Simulation summary

r²SCAN predicts that Ag2OF (P-3m1) has a formation energy from the elements of -0.62 eV atom⁻¹.
r²SCAN predicts that a random alloy of La1.3Bi0.7Sn2O7 (Fd-3m) (remark: The cell didn't keep the structure that is given, since the atoms of one kind of site moved 0.21 Å together, so its values are those of a distorted form) has a formation energy from the elements of -2.40 eV atom⁻¹.
r2SCAN+rVV10 predicts that C6H14O (C2/m) has a formation energy from the elements of -0.26 eV atom⁻¹.
r²SCAN gives Ag2GaAl4 (R-3m) a formation energy from the elements of 0.01 eV atom⁻¹.
HSE gives Zr4NiCo (I422) a formation energy from the elements of -0.15 eV atom⁻¹.
HSE gives cubic cesium hexabromostannate a formation energy from the elements of -1.38 eV atom⁻¹.
BEEF-vdW, with its ensemble's spread predicts that bismuthinite (bismuth sulfide) (Pnma) has a formation energy from the elements of -0.38 eV atom⁻¹. In the lab, it shows a formation enthalpy of -143.1 kJ/mol (298 K, tabulated standard enthalpy of formation).
r²SCAN predicts that Ti2Ta2C2Sb (P6_3/mmc) has a formation energy from the elements of -0.72 eV atom⁻¹.
BEEF-vdW predicts that In6GaSb7 (R3m) (remark: doubtful: it includes the strain energy of another functional's geometry) has a formation energy from the elements of -0.09 eV atom⁻¹.
optB88-vdW gives ordered CsCaBr2.5Cl0.5 (Amm2) (remark: doubtful: it includes the strain energy of another functional's geometry) a formation energy from the elements of -2.40 eV atom⁻¹.
r²SCAN predicts that ZrMn6Si6 (P6/mmm) has a formation energy from the elements of -0.44 eV atom⁻¹.
GGA-PBEsol gives BaTa2O6 (barium metatantalate) (P4/mmm) a formation energy from the elements of -3.07 eV atom⁻¹.